With HSE06 hybrid DFT, we obtain for Na2BaThTe4 (P2/m) a calculated Eg of 1.9 eV. Calculations on SrBaTe₂ (R-3m) (+3% uniaxial strain parallel to [11-20]) with HSE06 hybrid DFT yield a calculated Eg of 2.3 eV. Calculations on P₄Se₂S₃ (C2/c) (with the lattice vectors of As₄Se₂S₃) with PBEsol+D3 yield a calculated Eg of 0.5 eV. With HSE06 hybrid DFT, we obtain for LaSF (P-6m2) a calculated Eg of 2.6 eV. When LaSF (P4/nmm) is measured, the band gap is 2.71 eV (powder, diffuse reflectance). With HSE06 hybrid DFT, we obtain for a random alloy of NbV0.5P0.5O5 (Pnma) a calculated Eg of 3.6 eV. With r2SCAN meta-GGA, we obtain for PtRh₂W (Ama2) a calculated Eg of 0.0 eV. With AM05, we obtain for Ge₃Si (R3m) ((0001) in-plane biaxial strain of +2%, no out-of-plane cell relaxation) (remark: doubtful: the gap is so narrow that the bands may be crossed or inverted) a calculated Eg of 0.1 eV. With HSE06 hybrid DFT, we obtain for AlGaBi₂O₆ (P2₁/c) a calculated Eg of 3.7 eV. Calculations on Na₂GeSiS₄ (Pmn2₁) with HSE06 hybrid DFT yield a calculated Eg of 3.0 eV. With r²SCAN+U, we obtain for V₇Ni₈BiSr₂Ba₂O₃₂ (P1) a calculated Eg of 2.0 eV. Calculations on MoKRbS₄ (P2₁/m) with HSE06 hybrid DFT yield a calculated Eg of 2.4 eV. Calculations on K5(AsO4)F2 (Amm2) with HSE06 hybrid DFT yield a calculated Eg of 5.4 eV. With r2SCAN meta-GGA, we obtain for C54 TiGe2 (Fddd) a calculated Eg of 0.0 eV. In the lab, TiGe2 (Fddd) shows a band gap of 0 eV (metallic, no gap). With r²SCAN+rVV10, we obtain for Ba₂IClF₂ (P4mm) a calculated Eg of 5.0 eV. With r²SCAN+U, we obtain for NaFe₂HP₂O₈ (P-1) a calculated Eg of 3.0 eV. Calculations on 4H-Ag (P6₃/mmc) (-1% uniaxial strain parallel to [11-20]) with HSE06 hybrid DFT yield a calculated Eg of 0.0 eV. When unstrained Ag (Fm-3m) is measured, the band gap is 0 eV (a metal, no gap). With HSE06 hybrid DFT, we obtain for SnNbPb₂O₆ (P4/mmm) a calculated Eg of 0.0 eV. With r2SCAN meta-GGA, we obtain for ZnPtIrMg (F-43m) a calculated Eg of 0.0 eV. Calculations on brownmillerite GaScSr₂O₅ with TASK yield a calculated Eg of 4.7 eV. Calculations on CrKS₂ (R-3m) with HSE06 hybrid DFT yield a calculated Eg of 2.5 eV. With HSE06 hybrid DFT, we obtain for Pb₂SbBr (R-3m) (remark: doubtful: the gap is so narrow that the bands may be crossed or inverted) a calculated Eg of 0.1 eV. Calculations on ScHf₃P₄ (P3m1) with HSE06 hybrid DFT yield a calculated Eg of 0.0 eV. With HSE06 hybrid DFT, we obtain for Rb2BiCo3F12 (C2/m) a calculated Eg of 1.4 eV. With HSE06 hybrid DFT, we obtain for Pd₃PtMg₂ (Cmmm) (under biaxial strain of +1.5% in the (001) plane) a calculated Eg of 0.0 eV.